Simulation summary

Task: estimate the r2SCAN+rVV10 result for potassium tetrathiophosphate (K3PS4) (space group Pnma).
Answer: E(VB) − E(VB−1) 0.07 eV

Q: What does r2SCAN+SOC give for In5AlAs4Sb2 (space group P3m1)?
A: The volume per atom is 30 A^3/atom.

Task: estimate the r2SCAN+rVV10 result for amorphous As34Ge30Te36 (remark: a learned potential made the glass).
Answer: volumetric mass density 5.23 g/cm³

Q: What does r2SCAN+U give for vanadium sesquioxide (V2O3) (space group P-1)?
A: The C11 is 285 GPa, the C12 is 121 GPa, the C13 is 141 GPa, the C22 is 317 GPa, the C23 is 154 GPa and the C33 is 316 GPa.

Task: estimate the r²SCAN result for CaLaRu2Si4 (space group Pm).
Answer: volume per atom 19 A^3/atom

Q: What does r²SCAN give for TaCrCo (space group Imma)?
A: The interband ε2 at 3 eV is 22 and the interband ε2 at 5 eV is 11.

Q: What does r²SCAN give for Pd6CuGa (space group P4/mmm)?
A: The 4d-projected electron count per Pd site in the occupied bands is 9.3, the EF-referenced center of mass of the occupied Pd 4d partial DOS is -2.71 eV, the 3d-projected electron count per Cu site in the occupied bands is 9.7, the EF-referenced center of mass of the occupied Cu 3d partial DOS is -2.18 eV, the 4s-projected electron count per Ga site in the occupied bands is 1.2 and the EF-referenced center of mass of the occupied Ga 4s partial DOS is -6.92 eV.

Q: What does r2SCAN+rVV10 give for PdS2O5 (space group Cmcm)?
A: The modulus of elasticity in shear is 6.8 GPa, the Young modulus is 18.4 GPa, the lateral contraction ratio ν is 0.35, the crystal density is 3.67 g/cm³, the bulk modulus under hydrostatic loading is 19.7 GPa and the Ranganathan–Ostoja-Starzewski anisotropy index is 9.6.

Task: estimate the r2SCAN0 result for columbite-type magnesium niobate.
Answer: theoretical minimum direct band gap 6.41 eV
When it is measured, the optical gap is 4.2 eV (single crystal, 15 K, optical absorption edge).

Task: estimate the r²SCAN result for V2Ru3Pd3 (space group Pmmm).
Answer: unscreened free-carrier plasma energy ħω_p 4.65 eV, lowest principal unscreened plasma frequency 3.72 eV, lowest volume plasmon energy Ep 9.26 eV, −ε1/ε2 at 633 nm 0.26, fraction of incident sunlight absorbed by an opaque specimen 28 % and VLT (10 nm film) 7 %

Task: estimate the r²SCAN result for Mg3Cu8Ga (space group R3m).
Answer: real part of the dielectric constant at a wavelength of 633 nm -13 and imaginary part of the relative permittivity at 633 nm 17

Q: What does r²SCAN give for Ba2EuAlO5 (space group P21)?
A: The net spin moment is 0.7 Bohr magnetons per atom.